Measured properties

- Co2ScGa (Fm-3m, Z = 4, 298 K): unit cell volume (measured) 234.9 Å³
- K3Sb (α, P63/mmc, Z = 2): unit cell volume (measured) 336.6 Å³
- YbTe (NaCl type, Fm-3m, 8 atoms per cell): unit cell volume (measured) 256.4 Å³
- GdC2 (α, tetragonal CaC2 type, I4/mmm, 6 atoms per cell): unit cell volume (measured) 86.74 Å³
- AgC4ON2H3 (P21/c, 44 atoms per cell, 298 K, diffraction): unit cell volume (measured) 457.9 Å³
- Co3O4 (cubic spinel, Fd-3m, Z = 8, powder XRD): unit cell volume (measured) 528.3 Å³
- C4H9Br2Si (P-1, 32 atoms per cell, 293 K, diffraction): unit cell volume (measured) 397 Å³
- ZrGa2 (Cmmm, 12 atoms per cell, diffraction): unit cell volume (measured) 212.3 Å³
- Ce2Zr2O7 (pyrochlore, Fd-3m, Z = 8, powder XRD): unit cell volume (measured) 1225 Å³
- Ni2Al3 (D5_13, P-3m1, Z = 1): unit cell volume (measured) 69.08 Å³
- B2Pb2S5 (P41212, 72 atoms per cell, diffraction): unit cell volume (measured) 1434 Å³
- TlSe (I4/mcm, 16 atoms per cell): unit cell volume (measured) 452.3 Å³